Calculated properties

Compound; Space group; Case; Theory; Remark; Result; experiment
CsRbCu2S2; P21/m; -; r2SCAN+rVV10; -; "elastic constant (C11) 37.6 GPa; elastic constant (C12) 15.2 GPa; elastic constant (C13) 16.3 GPa; elastic constant (C22) 47.2 GPa; elastic constant (C23) 12.0 GPa; elastic constant (C33) 24.0 GPa"; -
gamma-FeO(OH); Cmc21; at 300 K; r2SCAN+U+rVV10; -; "median speed (heat carriers along the best direction) 3.7 km/s; median lifetime (heat carriers along the best direction) 14 ps"; -
WCrSi4; P4/mmm; -; r2SCAN; -; "states at Fermi level with spin-orbit coupling 0.06 per eV per atom; cohesive energy with spin-orbit coupling 5.20 eV/atom"; -
La2MgSn8; P4/mmm; -; r2SCAN; -; "unscreened plasma energy of free electrons 5.35 eV; least unscreened plasma energy over polarisations 4.84 eV; lowest plasmon 13.29 eV; plasmonic quality −ε1/ε2 at 633 nm 0.98; sunlight absorbed by an opaque piece 24 %; daylight through a 10 nm film 22 %"; -
rhodium monotelluride (10-10) (P6_3/mmc) on a beryllium sulfide (110) (F-43m) substrate; -; -; r2SCAN+rVV10 with HSE06 band edges; this method failed a lab check: a barrier's change between two metals on one substrate; "electron barrier 1.64 eV; hole barrier 2.44 eV"; -
Ca6PbO8; Fm-3m; -; r2SCAN; -; "calculated least direct gap 2.58 eV; calculated band gap with spin-orbit coupling 2.48 eV"; -
Ta2MoS5Se; Cm; +3% shear strain between [100] and [010]; r2SCAN+D3(BJ); -; "density of states within about 0.2 eV of the Fermi level 0.584 states/eV per atom; energy relative to the unstrained cell 3.865 meV/atom; shear stress 2.180 GPa"; -
C14H10Al2Cl4O4; P-1; -; LDA; -; volume 12.1 Å³/atom; volume 13.42 Å³/atom (100 K, diffraction)